Calculated properties

Compound  Space group  System  Functional  Remark  Result  lab value
Ba4HfIr3O12  R-3m  -  r2SCAN  -  DOS(EF) (with SOC) 0.39 per eV per atom  -
K2NaLiTe2  Ibam  -  r2SCAN+rVV10 shifted to the HSE06 gap  -  absorption threshold for vertical transitions at α = 1 μm⁻¹ 3.14 eV; calculated onset–gap separation (E_onset − E_gap) 0.04 eV; absorption threshold for vertical transitions at α = 10 μm⁻¹ 3.99 eV; linear absorption coefficient (direct transitions, 589 nm) 0.00 per μm; ideal solar conversion efficiency of a 0.5 micron thick PV cell without phonon-assisted absorption 3.1 %  -
Ta2NF7  C2/m, No. 12  -  HSE06  -  calculated energy gap 3.88 eV  -
BaZn(BO3)F  P-6  -  r2SCAN  signs depend on the cell's orientation  piezoelectric constant d11 3.2 pC/N; piezoelectric constant d22 -0.3 pC/N  -
FePt2Cu  I4/mmm  (112) surface  r2SCAN  -  WF 5.05 eV  -
SnZr2Sc  Cmcm, No. 63  -  r2SCAN  -  3d orbital population per Sc atom (occupied states) 1.7; band center ε_3d − EF of occupied Sc states -1.50 eV; 4d orbital population per Zr atom (occupied states) 3.1; band center ε_4d − EF of occupied Zr states -1.36 eV; 5s orbital population per Sn atom (occupied states) 1.4; band center ε_5s − EF of occupied Sn states -7.62 eV  -
La0.5Y0.5Al0.25Ga0.75O3/LaAlO3 on LaAlO3(001)  -  -  a dielectric-dependent hybrid with spin–orbit coupling  this method failed a lab check: barrier for electrons  electron barrier from La0.5Y0.5Al0.25Ga0.75O3 into LaAlO3 -0.957 eV  -
AlFeMn2  Pmm2, No. 25  -  r2SCAN  -  density of states at the Fermi energy 0.53 per eV per atom  -
NiZnP2O7  P-1, No. 2  -  r2SCAN+U  without LO-TO splitting  ω_max(Γ) 1195 cm^-1  -
C28H34CdN6O10  P-1, No. 2  -  r2SCAN+rVV10  -  ΔE_hull 151 meV atom⁻¹; atomisation energy per atom 4.84 eV/atom; density 1.69 g/cm^3  -
MnMg2Cl6  C2/m, No. 12  -  HISS  doubtful  hole effective mass (harmonic mean over directions) 1.248 m₀  -
Sn4Cu2Ni  C2/m, No. 12  -  r2SCAN  -  elastic tensor component C44 50.1 GPa; elastic tensor component C55 32.2 GPa; elastic tensor component C66 44.7 GPa; elastic tensor component C15 -17.2 GPa; elastic tensor component C25 4.4 GPa; elastic tensor component C35 -7.9 GPa  -
Sr3Fe2O5  Immm  (101) surface, ending in half a plane of Sr over Sr and O, from the bulk band edges  r2SCAN+U  -  E_vac − E_VBM 1.87 eV  -
boron arsenide (110) deposited on magnesium antimonide (10-11)  -  -  r2SCAN+rVV10  -  work of separation 0.551 J/m²; minimum interfacial distance 2.23 Å; interface dipole potential step ΔV 1.12 eV  -
Nb2B  R3m, No. 160  -  r2SCAN  -  density 7.638 g/cm^3; mean nearest-neighbour distance 2.391 Å; a 3.024 Å; unit-cell parameter c 32.38 Å; d_avg (Nb site to first-shell neighbours) 2.824 Å  -
AlAuPd4  C2/m, No. 12  -  r2SCAN  -  Re(ε) at 633 nm -8.5; ε2 at 633 nm 16  -
iridium(110) deposited on boron phosphide (110)  -  -  r2SCAN+rVV10  this method failed a lab check: work of separation  work of separation 4.07 J/m²  -
Sn3MgLa5  P63/mcm, No. 193  -  r2SCAN  -  V/N 31.9 Å^3/atom  -
AlV2N  P63/mmc, No. 194  -  PBEsol  -  net magnetization 0.00 μB per atom  -
NiAu5As  P4/mmm, No. 123  -  HSE12s  -  calculated energy gap 0.00 eV  -
Rh2MgSc2  Immm, No. 71  -  r2SCAN  -  density of states at the Fermi energy 0.56 per eV per atom  -
LiAsSe2  Cc, No. 9  -  r2SCAN+rVV10  -  heat of formation -0.64 eV/atom  -
Zn2HgTe3  P3m1, No. 156  shear strain of +2.4% between the [1-100] and [11-20] directions  r2SCAN  -  strain energy per atom 1.221 meV atom⁻¹; shear stress 0.529 GPa  -
D022 NbPd3  I4/mmm  -  PET-OMAD-S (machine-learned potential)  -  V/N 15.0 Å^3/atom  volume 14.90 Å³/atom (diffraction)